Simulation summary

When BN (R3m) is calculated with hybrid DFT (HSE06), the computed least direct gap is 6.12 eV and the density is 1.89 g/cm³. As measured, BN (amorphous) has a density of 2.28 g/cm³ (296 K). As measured, BN (hexagonal (h-BN), P63/mmc) has a smallest direct gap of 6.4 eV (film, 300 K, photocurrent spectroscopy).
When Cs₂In₂O₁₆Te₆ (P1̄) is calculated with hybrid DFT (HSE06), the computed least direct gap is 4.49 eV, the computed band gap with spin-orbit coupling is 4.40 eV, the density is 5.12 g/cm³ and the energy above competing phases is -15 meV/atom.
We ran r2SCAN+rVV10 on Cl₆Cs₃Ga (C222₁) and found that its computed least direct gap is 4.96 eV.
We ran hybrid DFT (HSE06) on β-GaSe and found that its computed least direct gap is 2.22 eV, its density is 4.51 g/cm³ and its energy above competing phases is -113 meV/atom. In experiments on it, the smallest direct gap is 1.97 eV (powder, diffuse reflectance) and the density is 5.03 g/cm³ (hexagonal).
We ran hybrid DFT (HSE06) on defect chalcopyrite Ga₂MgSe₄ and found that its computed least direct gap is 2.91 eV. Experimentally, it has a band gap of 2.96 eV (defect chalcopyrite-like, tetragonal, powder, 300 K, UV-Vis-NIR diffuse reflectance).
We ran r2SCAN+rVV10 on AgLi₃S₂ (Ibam) and found that its computed least direct gap is 2.57 eV.
We ran r2SCAN+rVV10 on Te2S (C2) and found that its computed least direct gap is 1.03 eV.
We ran hybrid DFT (HSE06) on Li₂O (P4/n) and found that its computed least direct gap is 6.27 eV.
When AlCaO₆Tc (F4̄3m) is calculated with hybrid DFT (HSE06), the computed least direct gap is 1.59 eV.
We ran hybrid DFT (HSE06) on InGa2Al2As5 (C2) and found that its computed least direct gap is 1.81 eV.
When AgAuCl₆Cs₂ (C2/m) is calculated with hybrid DFT (HSE06), the computed least direct gap is 2.23 eV.
We ran DFT (PBE) on CeMg4N4 (I4/m) and found that its computed least direct gap is 0.92 eV.
We ran hybrid DFT (HSE06) on Cl₆HfIn₂ (P2₁/c) and found that its computed least direct gap is 3.91 eV.
We ran hybrid DFT (HSE06) on H₅IrSr₂ (P4/nmm) and found that its computed least direct gap is 1.26 eV.
When InNaS₄Y₂ (P2/m) is calculated with hybrid DFT (HSE06), the computed least direct gap is 1.58 eV.
We ran hybrid DFT (HSE06) on F₆HfRb₂ (P3̄m1) and found that its computed least direct gap is 9.30 eV and its density is 4.72 g/cm³.
When BCs₂KP₂ (R3̄m) is calculated with hybrid DFT (HSE06), the computed least direct gap is 2.55 eV.
When ordered GeSe₀.₅S₀.₅ (R3m) is calculated with hybrid DFT (HSE06), the computed least direct gap is 0.64 eV. In experiments on GeSe0.5S0.5 (alloy, Pnma), the smallest direct gap is 1.38 eV (polarised absorption and photoreflectance).
When cubic Cl₃CsSr is calculated with hybrid DFT (HSE06), the computed least direct gap is 6.60 eV.
When C₂CuK (P4₂/mmc) is calculated with hybrid DFT (HSE06), the computed least direct gap is 3.09 eV.
When Sc2SnF8 (Cmcm) is calculated with hybrid DFT (HSE06), the computed least direct gap is 5.31 eV.
We ran hybrid DFT (HSE06) on KSnI3 (R-3) and found that its computed least direct gap is 3.43 eV and its computed band gap with spin-orbit coupling is 3.18 eV.
When F₃K (I4/mcm) is calculated with r2SCAN+rVV10, the computed least direct gap is 3.02 eV.
When orthorhombic MgN₂Sn is calculated with hybrid DFT (HSE06), the computed least direct gap is 2.27 eV. In the lab, MgN2Sn (alloy, Fm-3m) shows a band gap of 2.3 eV.